formula & space group & case & functional & V/N [Å³/atom] & observed \\
\hline
InK$_2$CsCl$_6$ & R3 & +1% biaxial strain in the (0001) plane & PET-MAD-S 1.6+D3(BJ) (machine-learned potential) & 33.5 & - \\
Fe$_3$Mo & Cmcm & - & EAM (force field) & 12.6 & - \\
AlTi$_2$N & R3m & - & r²SCAN & 13.1 & - \\
Mg2SeTe & I-42d & at 4.5 GPa & vdW-DF & 28.9 & - \\
AlAuS$_2$ & I-42d & - & PET-OMAD-S (machine-learned potential) & 20.5 & - \\
rutile IrO$_2$ & - & - & r2SCAN+D4 & 10.6 & volume = 10.68 Å³/atom (diffraction) \\
GaNiTe$_2$ & P-6m2 & - & r2SCAN+rVV10 & 24.5 & - \\
In$_2$PdRuMg$_2$ & P4$_2$/nnm & - & r²SCAN & 20.7 & - \\
HgRbCsBr$_4$ & P2$_1$/m & - & r2SCAN+rVV10 & 37.3 & - \\
IrTiO$_4$ & P-42$_1$m & - & r²SCAN & 10.6 & - \\
FeRbO$_2$ & P4$_2$/mnm & - & r2SCAN+U & 22.0 & FeRbO2 (Pbca): volume = 16.86 Å³/atom (298 K, diffraction) \\
CdAl4P4Se & R3m & - & r²SCAN & 21.8 & - \\
HfLa$_2$O$_5$ & Pnma & - & r²SCAN & 16.4 & - \\
Ru$_4$SrSi$_2$ & Cmmm & - & r²SCAN & 16.3 & - \\
PdPtTeSe$_3$ & Pc & - & GGA-PBEsol & 22.0 & - \\
MgPd6Te2 & P-62m & - & r²SCAN & 17.2 & - \\
C$_4$H$_{12}$CuN$_2$O$_6$ & C2/c & - & r2SCAN+rVV10 & 7.9 & volume = 8.51 Å³/atom (diffraction) \\
Cu4ZnPb & P-1 & - & PET-OMat-S (machine-learned potential) & 15.2 & - \\
Hg$_2$SnSTe$_2$ & Imm2 & - & GGA-PBEsol & 26.0 & - \\
Pt$_2$Pd$_5$Zr & Pbam & - & r²SCAN & 15.6 & - \\
Au$_2$Zr & I4/mmm & - & HSE06+D3 & 17.8 & - \\
PrNiGe & Pnma & - & r²SCAN & 19.4 & - \\
AlPd$_2$Mg$_3$Y$_3$ & P-62m & - & r²SCAN & 22.4 & - \\
Cu3TaTe2Se2 & Cmm2 & - & r2SCAN+rVV10 & 23.9 & - \\
CoMg$_3$Y$_3$ & Fd-3m & - & r²SCAN & 25.4 & - \\
V$_3$K$_3$O$_8$ & P-3m1 & - & r2SCAN+U & 14.5 & - \\
Ca2HfTiSb4 & P2/m & - & r²SCAN & 27.2 & - \\
Bi$_2$Ra$_3$O$_6$ & I4/mmm & - & r²SCAN & 20.3 & - \\
RuCa$_3$NaO$_6$ & R-3c & - & r²SCAN & 12.4 & - \\
Al$_4$Mg & Immm & - & r²SCAN & 17.1 & - \\
CdAl4As4Te & R3m & - & DFT-LDA & 24.2 & - \\
In2Sb4S9 & P-3c1 & - & HSE06+D3 & 23.5 & - \\